DFT results

[HSE06 hybrid DFT] InGaPSb (space group Pmm2, #25) (remark: without LO-TO splitting): top optical phonon = 323 cm⁻¹
[PBEsol+D3] oxygen difluoride (space group I4_1/amd, #141), P = 2 GPa (remark: without LO-TO splitting): top optical phonon = 938 cm⁻¹
[r2SCAN meta-GGA] NdNi2Ge2 (space group I4/mmm, #139) (remark: without LO-TO splitting): top optical phonon = 247 cm⁻¹
[r²SCAN+rVV10] BaDyCuTe3 (space group Cmcm, #63) (remark: without LO-TO splitting): top optical phonon = 152 cm⁻¹
[r2SCAN meta-GGA] BiZrGe2O8 (space group I-4m2) (remark: has imaginary modes; without LO-TO splitting): top optical phonon = 860 cm⁻¹
[DFT (PBEsol)] InSbSe4 (space group C2/m) (remark: without LO-TO splitting): top optical phonon = 210 cm⁻¹
[r²SCAN+D3(BJ)] Te2Se (space group R3m), -1.2% biaxial strain in the (0001) plane (remark: without LO-TO splitting): top optical phonon = 210 cm⁻¹
[DFT (PBEsol)] GdCuO2 (space group P6_3/mmc, #194), P = 4.5 GPa (remark: without LO-TO splitting): top optical phonon = 751 cm⁻¹
[MACE-MPA-0 (machine-learned potential)] Cu2CoSiSe4 (space group Pmn2_1, #31) (remark: not the ground state; without LO-TO splitting): top optical phonon = 354 cm⁻¹
[DFT (PBEsol)] InAlSi2 (space group P4/mmm) (remark: without LO-TO splitting): top optical phonon = 290 cm⁻¹
[DFT (PBEsol)] WPt2Ni (space group I4/mmm, #139), constrained to the WRu2Ni lattice (remark: without LO-TO splitting): top optical phonon = 250 cm⁻¹
[r2SCAN meta-GGA] La2Ga2TeSe3 (space group Pm, #6) (remark: without LO-TO splitting): top optical phonon = 213 cm⁻¹
[r²SCAN+U] LiMnP3O9 (space group P2_12_12_1, #19) (remark: without LO-TO splitting): top optical phonon = 1289 cm⁻¹
[r2SCAN meta-GGA] InNbO3 (space group R-3, #148) (remark: without LO-TO splitting): top optical phonon = 757 cm⁻¹
[r2SCAN meta-GGA] GaPSeS3 (space group P1, #1) (remark: without LO-TO splitting): top optical phonon = 537 cm⁻¹
[BLYP] β-mercury sulfide (space group F-43m, #216), uniaxial strain ε = +0.5% along [001] (remark: without LO-TO splitting): top optical phonon = 135 cm⁻¹ [experiment: HgS (F-43m): highest zone-centre phonon 177 cm⁻¹ (film, optical spectra)]